Simulation summary

In₂STe₂ (#44) was studied in DD-r2SCANH, where its computed band gap equals 2.03 eV.

BaLaF₅ (barium lanthanum fluoride) (#11) was studied in HSE06, where its computed band gap equals 9.23 eV.

Within HSE06, InAlPAs (#25) is found to have a computed band gap of 1.84 eV.

the Fe-Pd-Pt compound FePdPt₆ (#123) was studied in HSE06, where its computed band gap equals 0.00 eV.

ZnScGaO₄ (zinc scandium gallium oxide) (#74) was studied in HSE06, where its computed band gap equals 4.49 eV.

Within PBEsol, Co2HfSi2 (I4/mmm) (+0.75% biaxial strain in the (100) plane) is found to have a computed band gap of 0.00 eV.

Within r2SCAN+U, GaMoO₄ (gallium molybdenum oxide) (#109) is found to have a computed band gap of 2.22 eV.

The (010) surface of AgSbS2 (P2/c) (11.4 Å film) was studied in HSE06, where its computed band gap equals 1.51 eV. In the lab, bulk AgSbS2 (miargyrite, monoclinic, Cc) shows a band gap of 1.72 eV (powder, diffuse reflectance spectroscopy).